crystal & symmetry & case & functional & remark & atomic volume [Å³ per atom] & measured \\
\hline
rock salt BaO & Fm3̄m, no. 225 & - & PBE0 & - & 21.1 & - \\
FeInGaF6 & C2 & - & r2SCAN+U & - & 16.3 & - \\
NaLiZnO₂ & P3m1, no. 156 & -3.6% [0001] uniaxial strain & vdW-DF & - & 11.4 & - \\
Rb₂LiMoCl₆ & Fm3̄m, no. 225 & - & r2SCAN+U+rVV10 & - & 24.9 & - \\
CaAu2In4 & Cmmm & - & DFT-r2SCAN & - & 24.2 & - \\
GaAl₇P₂As₆ & Pm, no. 6 & +2% biaxial strain parallel to (100) & GFN1-xTB (tight binding) & - & 22.2 & - \\
TlPuGeO₅ & P1̄, no. 2 & - & DFT-r2SCAN & - & 15.3 & - \\
TlAg₂MoCl₆ & R3̄, no. 148 & - & r2SCAN+U+rVV10 & - & 27.0 & - \\
MgCdHg₂Se₄ & P1̄, no. 2 & -2.4% biaxial strain parallel to (010) & PET-MAD-S 1.6 (machine-learned potential) & - & 26.4 & - \\
Ti2NbNi3 & Amm2 & - & PET-OMat-S (machine-learned potential) & - & 13.9 & - \\
NaHgCrCl₆ & P3̄1c, no. 163 & - & r2SCAN+U+rVV10 & - & 23.8 & - \\
LiPbWF8 & I-4 & - & r2SCAN+U & - & 13.5 & - \\
Gd₂Sc₂Tl₂O & I4/mmm, no. 139 & - & DFT-r2SCAN & - & 22.7 & - \\
BaSr₃Zn₈ & P3m1, no. 156 & - & DFT-r2SCAN & - & 22.9 & - \\
C16H12N2O & P1 & - & r2SCAN+rVV10 & - & 10.3 & - \\
B2 YMg & Pm-3m & - & revPBE+D3 & - & 26.0 & volume 27.65 Å³/atom (diffraction) \\
W₂Nb₂CN₃ & Amm2, no. 38 & - & MACE-MPA-0 (machine-learned potential) & - & 10.5 & - \\
NbNi & Pmma, no. 51 & - & PET-OMat-S (machine-learned potential) & - & 14.4 & - \\
CaPd & Cmcm, no. 63 & - & DFT-r2SCAN & - & 23.2 & - \\
Co₄PtRh₃ & R3m, no. 160 & - & MACE-MPA-0 (machine-learned potential) & - & 13.1 & - \\
Cd4SeTe3 & Cmmm & - & DFT-PBEsol & - & 25.8 & - \\
BeZn4SeTe4 & Imm2 & - & DFT-PBEsol & - & 25.5 & - \\
Cs₂PaI₅Br & I4mm, no. 107 & - & r2SCAN+rVV10 & - & 45.1 & - \\
Ta2VCN2 & Cm & - & SG4 & - & 10.1 & - \\
Na₂UTi₂S₆ & C2/m, no. 12 & - & DFT-r2SCAN & - & 21.6 & - \\
CaAlGeCl₇ & P3, no. 143 & - & r2SCAN+rVV10 & - & 31.0 & - \\
In₂B & P1̄, no. 2 & - & DFT-PBEsol & - & 21.1 & - \\
Rb₂K₂BeP₂ & R3̄m, no. 166 & - & r2SCAN+rVV10 & - & 33.6 & - \\
Ca₄Au₃Bi & I4/mmm, no. 139 & - & DFT-r2SCAN & - & 25.3 & - \\
RbHgFe₂I₈ & P1, no. 1 & - & r2SCAN+U+rVV10 & - & 43.1 & - \\
SrCuAl₂Si & C2, no. 5 & - & DFT-PBEsol & doubtful: it relaxed to a cell whose proportions differ from the given one's by over 8% & 18.9 & - \\
NaLi2AcP2 & P-3m1 & -4.5% biaxial strain in the (0001) plane & r2SCAN+D3(BJ) & - & 18.6 & - \\